We ran r2SCAN+rVV10 on LaYTeS (R3m) and found that its bulk modulus B0 is 76 GPa.
When SSe3Sr4 (R-3m) is calculated with r2SCAN+rVV10, the bulk modulus B0 is 48 GPa.
We ran r²SCAN on Mg4O5Zn (C2/m) and found that its bulk modulus B0 is 171 GPa.
We ran r²SCAN on FeP2Ru (Pmc21) and found that its bulk modulus B0 is 210 GPa.
When Y2TeS2 (P-3m1) is calculated with r2SCAN+rVV10, the bulk modulus B0 is 68 GPa.
We ran GGA-PBEsol on Ca3Pt4Y (I4/mmm) and found that its bulk modulus B0 is 87 GPa.
We ran r²SCAN on AsBO3Sr3 (P63/mmc) and found that its bulk modulus B0 is 60 GPa.
When Ag2CuGeS4 (Pmn21) is calculated with r²SCAN, the bulk modulus B0 is 67 GPa.
We ran r2SCAN+rVV10 on Ba2O6TeZn (Fm-3m) and found that its bulk modulus B0 is 138 GPa. When Ba2O6TeZn (12-layer polytype, R-3m) is measured, the bulk modulus is 108 GPa (powder, synchrotron X-ray diffraction in a diamond anvil cell with neon).
We ran r²SCAN on CuAg4Ga2 (Cmmm) and found that its bulk modulus B0 is 95 GPa.
We ran r²SCAN on LaPt2ScZn (I-4m2) and found that its bulk modulus B0 is 108 GPa.
We ran r²SCAN on B4Fe2Mn (Immm) and found that its bulk modulus B0 is 233 GPa.